According to HSE06 + SOC, the In0.4375Al0.3125Ga0.25As/GaAsSb (43.75% Sb) heterojunction, (001) orientation, at the in-plane lattice constant of InP has a conduction band step from In0.4375Al0.3125Ga0.25As to GaAs0.5625Sb0.4375 of 0.117 eV, a valence band step from GaAs0.5625Sb0.4375 to In0.4375Al0.3125Ga0.25As of -0.520 eV, a calculated band gap Eg of In0.4375Al0.3125Ga0.25As of 1.094 eV and a calculated band gap Eg of GaAs0.5625Sb0.4375 of 0.690 eV. According to r²SCAN with HSE06 band edges, a missing S atom in Zn3P2S8 (P-4n2, #118) (8i position, fractional coordinates 0.03, 0.24, 0.37) (remark: further charges may be stable) has a no-phonon line energy for electron trapping by the defect in charge state +1 of 2.76 eV, a dFC (electron capture, initial charge state +1) of 0.91 eV, an average phonon energy for electron capture in charge state +1 of 41 meV, a lower bound on the Huang–Rhys factor S for electron capture in charge state +1 of 22.0, a classical barrier for electron capture by multiphonon emission at a center of charge +1 of 0.94 eV and a PL band maximum ħω_max for radiative capture of a CBM electron in charge state +1 of 1.85 eV. At the HSEsol+SOC level, TiMo3Se7Te (P1, #1) shows an electronic density of states near the Fermi level (within about 0.4 eV) of 0.239 states/eV per atom. According to r²SCAN, nickel ditelluride (NiTe2) (Pa-3, #205) has a bulk elastic modulus of 82 GPa. In experiments on NiTe2 (P-3m1), the bulk modulus is 53.3 GPa (synchrotron powder XRD at room temperature).